DFT results

formula, space group, case, experimental value, theory, remark, result
ordered In0.5Ga1.5Sb, No. 164, -, -, HSE06, -, E_form 0.07 eV atom⁻¹
Ga5N3As2, R3m, at 5 GPa, -, HISS, -, mean atomic volume 14.6 Å³/atom
film of Pm(0001) (P6_3/mmc) on BaF2(111) (Fm-3m), -, -, -, r2SCAN+rVV10 with HSE06 band edges, this method failed a lab check: a barrier's change between two metals on one substrate; 4f levels left out, barrier height ΦBn 1.33 eV; barrier height ΦBp 7.51 eV
Cs4PbU3O12, No. 229, -, -, r2SCAN with spin–orbit coupling, -, r2SCAN gap with SOC 1.70 eV
ScIrSb, No. 216, -, -, r²SCAN, -, E_form -0.97 eV atom⁻¹
β-HgS, No. 216, -, volume 25.05 Å³/atom (diffraction), r2SCAN+D3(BJ), -, mean atomic volume 25.8 Å³/atom
Bi2ScInO6, No. 146, T = 300 K, -, r²SCAN, -, phonon frequency below which 50% of the heat is carried 41 cm-1; phonon frequency below which 90% of the heat is carried 104 cm-1
In4GaPAs4, No. 44, -0.8% [010] uniaxial strain, -, PET-OMat-S (machine-learned potential), without LO-TO splitting, maximum zone-center phonon frequency (no LO-TO splitting) 300 cm-1
ordered Pt5Si0.5Ge0.5, No. 2, -, -, AM05, -, N(E) within ~0.4 eV of EF 0.821 states/eV per atom
C2H6N10S2, P-1, at 3 GPa, -, LDA, -, calculated minimum direct band gap 1.952 eV
GaSi2O4(AsO4), No. 145, -, -, "derived from HSE06, and from the study of self-trapping (r2SCAN+rVV10, with the carrier's self-interaction removed), with any spin-orbit correction", -, calculated band gap (including any spin-orbit correction) minus the self-trapped hole level depth 3.12 eV
CaRuO3, Cmcm, -, "CaRuO3 (Pnma): band gap 0 eV (a metal, no gap)", HSE06, -, calculated bandgap 1.78 eV
InGaSb2(100) (P-4m2) [zincblende (110)]/SrCuAs(10-10) (P6_3/mmc) interface, -, -, -, r2SCAN+rVV10 with HSE06 band edges, -, hole barrier from InGaSb2 into SrCuAs -0.03 eV; electron barrier from SrCuAs into InGaSb2 -0.44 eV
Ac2NF, No. 166, -, -, r²SCAN, -, crystal density 9.65 g/cc; E_hull (compound itself excluded from the hull) 183 meV atom⁻¹; cohesive energy of the solid 5.20 eV atom⁻¹; total density of states (TDOS) at EF 0.28 per eV per atom
Na9NTe3, No. 221, -, -, HSE06, -, calculated minimum direct band gap 1.578 eV
InGeSbO6, No. 102, -, -, r²SCAN, -, Kurtz–Perry effective second-harmonic generation coefficient dKP 0.51 pm/V; max. d_SHG (all polarizations parallel) 0.84 pm/V; Miller's rule coefficient Δ 0.016 pm/V